[DFT-r2SCAN] hexagonal molybdenum monophosphide, (10-10) plane strained biaxially by +4.5% (remark: without LO-TO splitting): highest Γ-point phonon frequency = 372 cm-1 [experimental value: unstrained MoP (P-6m2): highest zone-centre phonon 409 cm⁻¹ (single crystal, Raman at room temperature)]
[DFT-r2SCAN] B2 LaMg: volume = 31.6 Å³ per atom [experimental value: volume 31.29 Å³/atom (diffraction)]
[CHGNet 0.3.0 (machine-learned potential)] magnesium monosulfide (MgS) (P63mc): lowest zone-centre optic mode frequency (negative when imaginary) = 41.26 cm-1
[DFT-r2SCAN] Ca3La2Pd2 (C2/c): mass density = 4.65 g cm⁻³, energy relative to competing phases = 36 meV atom⁻¹, cohesive energy Ec = 3.65 eV/atom, N(EF) = 1.06 per eV per atom
[PBEsol, harmonic] Ni2LaP2 (I4/mmm): lowest Γ-point optical phonon frequency (PBEsol, negative if imaginary) = 99 cm-1, highest Γ-point phonon frequency without LO-TO splitting (PBEsol) = 330 cm-1, lowest phonon frequency at cell-doubling q-points (PBEsol, negative if imaginary) = 81 cm-1, GGA-PBEsol frequency of the leading phonon instability (negative, 0 if absent) = 0 cm-1, maximum phonon frequency (PBEsol) = 354 cm-1, ⟨ωph⟩ from PBEsol = 200 cm-1
[DFT-r2SCAN] Ir2CeB2 (Fddd): mass density = 12.05 g cm⁻³, energy relative to competing phases = -35 meV atom⁻¹, cohesive energy Ec = 6.95 eV/atom, N(EF) = 0.53 per eV per atom
[DFT-r2SCAN] SnHgBaS4 (Ama2): volume = 28.6 Å³ per atom [experimental value: SnHgBaS4 (Pnn2): volume 27.66 Å³/atom (diffraction)]
[crystal optics for second-harmonic generation (r2SCAN+rVV10's bands, shifted to HSE06's gap)] tetragonal PbTiO3 (P4mm), wavelength: 1064: optical anisotropy Δn (1064 nm) = 0.074, shortest phase-matched second-harmonic wavelength = 567 nm
[DFT-r2SCAN] Na4AsI (I41/amd): volume = 30.8 Å³ per atom
[DFT-r2SCAN] Fe2TiSc (Fm-3m): volume = 15.2 Å³ per atom
[DFT-HSE06] Cs2GeS3 (C2/m): computed energy gap = 3.55 eV
[DFT-r2SCAN] (11-20) wurtzite magnesium selenide surface (P63mc), 8.4 Å thick film: surface ionisation energy = 6.60 eV
[DFT-r2SCAN] CmAu (Pnma): mass density = 14.69 g cm⁻³, energy relative to competing phases = 14 meV atom⁻¹, cohesive energy Ec = 4.41 eV/atom, N(EF) = 0.67 per eV per atom
[r2SCAN+U] NiAgF3 (Pnma): mass density = 6.11 g cm⁻³, energy relative to competing phases = -8 meV atom⁻¹
[DFT-r2SCAN] Tl2BrCl (Fm-3m): ΔEf = -1.07 eV/atom
[DFT-PBEsol] zincblende gallium monophosphide (F-43m), under 0.5 GPa pressure: volume = 20.0 Å³ per atom [experimental value: GaP (F-43m) at ambient pressure: volume 20.24 Å³/atom (diffraction)]
[WC] B3 aluminium arsenide: computed energy gap = 1.35 eV [experimental value: band gap 2.1 eV (zinc blende, photoresponse of surface barrier contact)]
[r2SCAN+rVV10] Na2GeBr4 (Fmm2): net spin moment = 0.00 μ_B/atom
[DFT-PBE] Ta2GaC MAX phase (P63/mmc), -1% uniaxial strain along [0001]: volume = 14.3 Å³ per atom
[r2SCANh] Hf2NaKO5 (Cmcm): net spin moment = 0.00 μ_B/atom
[PBEsol+DMFT at 600 K, paramagnetic] O3-sodium chromium oxide (R-3m), double counting: following, kelvin: 600: max. long-lived local moment mz (DMFT, PM phase) = 2.9 μB, largest single-axis instantaneous local moment from dynamical mean-field theory = 3.06 μB
[r2SCAN+U+rVV10] MnSe2O5 (C2/c): mass density = 4.40 g cm⁻³ [experimental value: MnSe2O5 (ZnSe2O5 type, Pbcn): density 4.2 g/cm³ (single crystal)]
[LDA (rigid bands)] H|Si2Ge1|F at −1.7% strain with 15×10¹² electrons per cm²: bandgap Stark shift = -95 meV
[BLYP+SOC] B11 AuTi (P4/nmm): D(E) averaged from about 0.2 eV below to about 0.2 eV above EF = 0.532 states/eV per atom, Fermi-surface average of vF = 3.893 10⁵ m/s
[DFT-r2SCAN] PbSb2O6-type manganese(II) antimonate: volume = 12.2 Å³ per atom [experimental value: volume 12.16 Å³/atom (298 K, diffraction)]
[r2SCAN+rVV10] CoAlO4H2 (P21/m): net spin moment = 0.00 μ_B/atom
[DFT-PBEsol] cubic dimagnesium silicide, (001) plane strained biaxially by -0.8%: Voigt–Reuss–Hill shear modulus = 48.12 GPa, Hill-averaged Young's modulus = 113.8 GPa, strain energy = 1.239 meV atom⁻¹, average in-plane stress (tensile positive) = -1.114 GPa, longitudinal wave velocity of the polycrystalline aggregate = 7.784 km/s, vt (polycrystal) = 4.853 km/s [experimental value: unstrained Mg2Si (Fm-3m): shear modulus 47.6 GPa (single crystal, isotropic average of measured single-crystal elastic constants), Young's modulus 110 GPa (resonant ultrasound)]
[r2SCAN+U+rVV10] CdI2-type cobalt(IV) oxide: mass density = 5.11 g cm⁻³, energy relative to competing phases = 200 meV atom⁻¹
[DFT-PBEsol] NiHfGe (F-43m): directional harmonic mean hole mass ⟨1/mh*⟩⁻¹ = 0.532 m0, Voigt–Reuss–Hill shear modulus = 90.91 GPa, Hill-averaged Young's modulus = 229.1 GPa, C11 = 275.0 GPa, C12 = 101.5 GPa
[PBEsol with the coupling to phonons] CdPd2Ca2 (Immm): electronic specific heat coefficient γ = 6.00 mJ/(mol K²)
[r2SCAN+rVV10] MgCd2Sb2 (P-3m1): mass density = 6.22 g cm⁻³, energy relative to competing phases = 22 meV atom⁻¹, cohesive energy Ec = 2.20 eV/atom, N(EF) = 0.14 per eV per atom
[DFT-PBEsol] Rb4CdAsP (R3m): C13 = 7.12 GPa, C33 = 35.12 GPa, C44 = 4.67 GPa, νH = 0.297, longitudinal wave velocity of the polycrystalline aggregate = 2.711 km/s, vt (polycrystal) = 1.457 km/s